Calculated properties

Task: estimate the the RPA on formation and cohesion (on r2SCAN's orbitals) result for β-Li3PO4 [Pmn21].
Answer: cohesive energy by the RPA 4.80 eV per atom and formation energy by the RPA -2.61 eV per atom
Experimentally, it has a formation enthalpy of -2096 kJ/mol (powder, 298.15 K, evaluated thermochemical data).

Task: estimate the the RPA on formation and cohesion (on r2SCAN's orbitals) result for NaSi2N3 [Cmc21].
Answer: cohesive energy by the RPA 5.19 eV per atom and formation energy by the RPA -1.151 eV per atom

Q: What does the RPA on formation and cohesion (on r2SCAN's orbitals) give for ordered Hf0.5Ti0.5N [R-3m]?
A: The cohesive energy by the RPA is 6.88 eV per atom.

Task: estimate the the RPA on formation and cohesion (on r2SCAN's orbitals) result for Sr5Ca3Si4 [Pm].
Answer: cohesive energy by the RPA 3.00 eV per atom and formation energy by the RPA -0.48 eV per atom